PET-OMAD-S (machine-learned potential) run on Nb2TaVW2 (No. 65) (remark: without LO-TO splitting) finished: highest optical phonon frequency at Γ = 217 cm-1
PBEsol run on B3 zinc(II) oxide (remark: without LO-TO splitting) finished: highest optical phonon frequency at Γ = 386 cm-1; vs lab value: ZnO (P63mc): highest zone-centre phonon 552 cm⁻¹ (the silent B1 mode, at 10 K, by inelastic neutron scattering, on a single crystal)